First-principles data

optB86b-vdW gives W2TcAsSe5 (Cm) a ΔE_f of -0.45 eV per atom.
PBE+D3(BJ) gives In_Sn in SnF4 (I4/mmm) (1 in 5) a M_tot per cell of 1 Bohr magnetons and a highest spin moment of any atom of 0.267 Bohr magnetons.
DFT (PBE) gives LiRuF6 (R-3) a calculated density of 3.22 g/cm^3, a formation energy with respect to competing phases of -92 meV per atom and a cohesive energy per atom of 4.03 eV per atom.
GW (G0W0 from PBEsol) gives marcasite-type RuAs2 (Pnnm) (-2.25% biaxial strain in the (100) plane, other dimensions held) a calculated E_g of 0.81 eV. In experiments on unstrained RuAs2 (Pnnm), the band gap is 0.8 eV.
DFT (r2SCAN) gives MgAl2 (I4/mmm) an average interband ε_2 from 800 to 2500 nm of 48.0, a volume-normalized absorption cross-section of a small spherical particle in water, averaged over λ = 700–1350 nm of 1.5 μm² per μm³ and a volume-normalized absorption cross-section of a small spherical particle in water, averaged over λ = 400–700 nm of 3.8 μm² per μm³.
a calculation of effective masses (r2SCAN on HSE06's structure, without spin-orbit coupling) gives Li3AgSe2 (Ibam) an effective hole mass m_h* along the direction of smallest mass of 0.53 m_0, a m_h* along the heaviest direction of 0.93 m_0, a vertical energy spacing from the valence band edge to the next band below of 0.24 eV, a minimum CB to CB+1 separation ΔE_min around the CBM of 0.04 eV and a minimum splitting between the top two valence bands near the VBM of 0.18 eV.
DFT (PBEsol) gives Ta3VC2 (P3m1) a bulk elastic modulus of 259 GPa.
DFT (r2SCAN) predicts that NbAu3 (Cmcm) has a ΔE_f of -0.09 eV per atom.
r2SCAN, on the structure from r2SCAN predicts that Ca2P2Se6 (P21/c) has an ion-clamped dielectric constant from the r2SCAN meta-GGA of 6.13.
hybrid DFT (HSE06) gives YAgO2 (P63/mmc) a calculated smallest direct gap of 4.057 eV.
DFT (PBEsol) gives Sr2ZnN2 (I4/mmm) (at 10 GPa) a relative volume change of -10.37 %.
hybrid DFT (HSE06) predicts that K2Pb(CO3)2 (R-3m) has a calculated E_g of 4.58 eV.
DFT (r2SCAN) gives L21 Ni2ZnGe a magnetic moment per atom of 0.00 μB per atom.
DFT (PBEsol) gives CuYO2 (P63/mmc) (on the lattice of CuInO2) a ⟨d_NN⟩ of 1.895 Å and an average distance from the Y site to its 6 nearest neighbors of 2.201 Å.
DFT (PBE) predicts that NiAs-type PtSn (P63/mmc) (-1.2% biaxial strain in the (0001) plane) has a volume of 20.9 Å³/atom. In the lab, unstrained PtSn (P63/mmc) shows a volume of 19.78 Å³/atom (diffraction).
DFT (r2SCAN) predicts that Tm3Co11B4 (P6/mmm) (remark: 4f moments left out; the magnetic order is undecided) has a max. atomic moment of 1.95 Bohr magnetons, a J_s of 0.59 T, an unsigned degree of spin polarisation at E_F of 54 % and a ferromagnetic stabilization energy relative to the lowest competing magnetic order of 2 meV per magnetic atom. In the lab, Tm3Co11B4 (phase not stated) shows a saturation moment per atom of 0.479 μB (4.2 K, at 4 T).
PET-OMAD-S (machine-learned potential) predicts that ordered Mg2Sn0.75Ge0.25 (Pm-3m) has a volume of 24.5 Å³/atom.
DFT (PBE) predicts that Ti6FeSb2 (Fm-3m) has a calculated density of 6.08 g/cm^3, a formation energy with respect to competing phases of 202 meV per atom, a cohesive energy per atom of 4.88 eV per atom and a Fermi-level density of states of 0.92 per eV per atom.
DFT (PBEsol) predicts that WNbMo2 (Fm-3m) has a lowest zone-center optical phonon frequency (negative if imaginary) of 187.1 cm^-1 and a conduction-electron mean free path at 300 K of 16.62 nm.
DFT (r2SCAN) gives VSb2 (I4/mcm) (on the lattice of TiSb2) an average DOS within approximately ±0.2 eV of the Fermi level of 0.671 states/eV per atom, a spin polarisation near the Fermi level of 55.45 % and a highest spin moment of any atom of 1.105 Bohr magnetons.
DFT (r2SCAN) predicts that AgCu2NiS4 (I-42m) (remark: the magnetic order is undecided) has a magnetic moment per atom of 0.00 μB per atom.
DFT (r2SCAN) gives NaGdTiO4 (P4/nmm) a max. atomic moment of 6.84 Bohr magnetons, a J_s of 0.00 T and a ferromagnetic stabilization energy relative to the lowest competing magnetic order of -2 meV per magnetic atom.
DFT (r2SCAN) predicts that CsNbO3 (P-1) has an elastic shear modulus of 15 GPa and a Young's modulus E of 39 GPa.
DFT (PBE) predicts that rutile RuO2 (at 6 GPa) has an average DOS within approximately ±0.2 eV of the Fermi level of 0.562 states/eV per atom.
DFT (PBEsol) predicts that BaB2H2 (P-3m1) has a lowest zone-center optical phonon frequency (negative if imaginary) of 220.8 cm^-1.
r2SCAN+rVV10 gives LaThSb (P4/nmm) (remark: the magnetic order is undecided) a max. atomic moment of 0.10 Bohr magnetons, a J_s of 0.03 T, an unsigned degree of spin polarisation at E_F of 41 % and a ferromagnetic stabilization energy relative to the lowest competing magnetic order of 1.2 meV per magnetic atom.
MEAM (force field) gives hcp Mg (P63/mmc) (at 2 GPa) a lowest zone-center optical phonon frequency (negative if imaginary) of 145.2 cm^-1.
DFT (r2SCAN) predicts that Sr4Hg3O7 (R-3m) has a calculated density of 6.43 g/cm^3, a formation energy with respect to competing phases of 5 meV per atom and a cohesive energy per atom of 4.04 eV per atom.
optB86b-vdW gives YTiO3 (P63/mmc) a calculated density of 4.85 g/cm^3.
hybrid DFT (HSE06) predicts that wurtzite BeS (P63mc) has a calculated E_g of 4.61 eV. Measurements on BeS (F-43m) find a band gap of 5.5 eV.
r2SCAN+D3(BJ) gives Cd2Zn2S3Se (R3m) (+1.5% uniaxial strain along [0001]) a direction-averaged hole mass m_h (harmonic mean) of 0.425 m_0.
DFT (r2SCAN) gives KVF3 (Pm-3m) (on the lattice of KMgF3) a lowest zone-center optical phonon frequency (negative if imaginary) of 151.5 cm^-1.